First-principles data

| formula | symmetry | theory | remark | result | experiment |
|---|---|---|---|---|---|
| hexagonal WC | P-6m2 | DFT (PBEsol) | - | V/N 10.3 Å3/atom | volume 10.38 Å³/atom (diffraction) |
| GaAlV2O6 | R3 | HSE06 hybrid DFT | - | maximum magnitude of the atomic-sphere moment μ(V) 1.56 μB | - |
| SbAsS3 | Pnma | r²SCAN+rVV10 | has imaginary modes | phonon ω_min (imaginary modes negative) -58 cm⁻¹; max. phonon frequency 386 cm⁻¹; zone-center wavenumber ν_LO of the highest longitudinal mode 386 cm⁻¹ | - |
| Ti4Ru3Ga | P4/mmm | r2SCAN meta-GGA | - | Ti 3d orbital occupancy per atom 2.8; mean energy of the filled titanium 3d states measured from the Fermi level -2.74 eV; Ru 4d orbital occupancy per atom 7.4; mean energy of the filled ruthenium 4d states measured from the Fermi level -3.33 eV; Ga 4s orbital occupancy per atom 1.2; mean energy of the filled gallium 4s states measured from the Fermi level -7.57 eV | - |